{"compound": "Sc4CuZnGa2 intermetallic", "space_group": "R-3m", "method": "DFT (r2SCAN)", "mean atomic volume [Å³/atom]": 18.2}
{"compound": "USn4Se7 (uranium tin selenide)", "space_group": "Cm", "method": "r2SCAN+rVV10", "mean atomic volume [Å³/atom]": 28.6}
{"compound": "CsBiCuBr5 (cesium bismuth copper bromide)", "space_group": "C2/c", "method": "r2SCAN+rVV10", "mean atomic volume [Å³/atom]": 35.2}
{"compound": "Ca3HfZr2Sb6 (calcium hafnium zirconium antimonide)", "space_group": "Cm", "method": "DFT (r2SCAN)", "mean atomic volume [Å³/atom]": 28.6}
{"compound": "Bi2InTe3", "space_group": "P-3m1", "method": "r2SCAN+rVV10", "mean atomic volume [Å³/atom]": 33.4}
{"compound": "ScPtAs", "space_group": "F-43m", "method": "LAK", "mean atomic volume [Å³/atom]": 19.8}
{"compound": "TiGaSi (titanium gallium silicide)", "space_group": "Cmcm", "system": "pressurized to 6 GPa", "method": "DFT (PBEsol)", "mean atomic volume [Å³/atom]": 14.1}
{"compound": "La2RuCu intermetallic", "space_group": "Fm-3m", "method": "DFT (r2SCAN)", "mean atomic volume [Å³/atom]": 23.1}
{"compound": "SnGePb4", "space_group": "Cm", "system": "uniaxial strain ε = -3% along [010]", "method": "DFT (PBEsol)", "mean atomic volume [Å³/atom]": 36.4}
{"compound": "Th3As4", "space_group": "I-43d", "method": "r2SCAN+rVV10", "mean atomic volume [Å³/atom]": 25.0}
{"compound": "Sb4S3Se2Te", "space_group": "P3m1", "system": "uniaxial strain ε = -0.75% along [1-100]", "method": "MACE-MPA-0+D3(BJ) (machine-learned potential)", "mean atomic volume [Å³/atom]": 26.4}
{"compound": "Y4LuP5 (yttrium lutetium phosphide)", "space_group": "I4/m", "method": "DFT (r2SCAN)", "mean atomic volume [Å³/atom]": 22.6}
{"compound": "C10H8As3O6V", "space_group": "C2", "method": "r2SCAN+rVV10", "mean atomic volume [Å³/atom]": 12.7}
{"compound": "Y2NiB4O10", "space_group": "P2_1/c", "method": "r2SCAN+U", "mean atomic volume [Å³/atom]": 9.0}
{"compound": "Ba2OsBiO6", "space_group": "R-3", "system": "-0.75% uniaxial strain along [1-100]", "method": "DFT (PBEsol)", "remark": "not the ground state; doubtful: the cells may differ in a second way, such as a distortion that only some of them made, so their differences needn't come from the stated change", "mean atomic volume [Å³/atom]": 15.2}
{"compound": "Lu2ZrO5 (lutetium zirconium oxide)", "space_group": "Cmcm", "method": "DFT (r2SCAN)", "mean atomic volume [Å³/atom]": 15.1}
{"compound": "Ti3Pd3Ge2Si", "space_group": "Imm2", "method": "DFT (PBEsol)", "mean atomic volume [Å³/atom]": 16.8}
{"compound": "YMgAuGa", "space_group": "F-43m", "method": "DFT (r2SCAN)", "mean atomic volume [Å³/atom]": 20.3}
{"compound": "orthorhombic CsPbBr3", "space_group": "Pnma", "system": "uniaxial strain ε = +1% along [001]", "measured": "unstrained CsPbBr3 (Pnma): volume = 39.83 Å³/atom (diffraction)", "method": "MACE-MPA-0 (machine-learned potential)", "mean atomic volume [Å³/atom]": 41.0}
{"compound": "Ti4CuGa5 intermetallic", "space_group": "P4/m", "method": "PET-OMat-S (machine-learned potential)", "mean atomic volume [Å³/atom]": 15.4}
{"compound": "Sc8Au2C3N3", "space_group": "P-3m1", "method": "DFT (r2SCAN)", "mean atomic volume [Å³/atom]": 14.2}
{"compound": "defect chalcopyrite ZnIn2Te4", "method": "SCAN", "mean atomic volume [Å³/atom]": 34.0}
{"compound": "K3Rb2AuO2Te", "space_group": "P-4m2", "method": "TM", "mean atomic volume [Å³/atom]": 31.1}
{"compound": "Ti5Co2 intermetallic", "space_group": "C2/c", "system": "uniaxial strain ε = +2% along [010]", "method": "r2SCAN+rVV10", "mean atomic volume [Å³/atom]": 15.1}
{"compound": "GaB4As3PSb", "space_group": "P1", "method": "DFT (PBEsol)", "mean atomic volume [Å³/atom]": 15.4}
{"compound": "RaSnTeO6", "space_group": "P312", "method": "DFT (r2SCAN)", "mean atomic volume [Å³/atom]": 16.5}
{"compound": "In3GaAs3Sb", "space_group": "Pm", "system": "uniaxial strain ε = -0.75% along [001]", "method": "DFT (r2SCAN)", "mean atomic volume [Å³/atom]": 28.6}
{"compound": "BaSrZr2O6 (barium strontium zirconium oxide)", "space_group": "Pmma", "system": "Pmma configuration, 67% heteroatomic pairs", "method": "DFT (r2SCAN)", "mean atomic volume [Å³/atom]": 14.4}
{"compound": "RuCu3Co5 intermetallic", "space_group": "I-4m2", "method": "DFT (r2SCAN)", "mean atomic volume [Å³/atom]": 13.7}
{"compound": "Ag2CdGeTe4", "space_group": "I-4", "method": "hybrid DFT (HSE06)", "mean atomic volume [Å³/atom]": 32.5}
{"compound": "Ba2Sr2Mn2TaSbO11F", "space_group": "I4_1", "method": "DFT (r2SCAN)", "mean atomic volume [Å³/atom]": 13.3}
{"compound": "PdBi intermetallic", "space_group": "P6_3/mmc", "measured": "volume = 22.04 Å³/atom (diffraction)", "method": "r2SCAN+rVV10", "mean atomic volume [Å³/atom]": 22.3}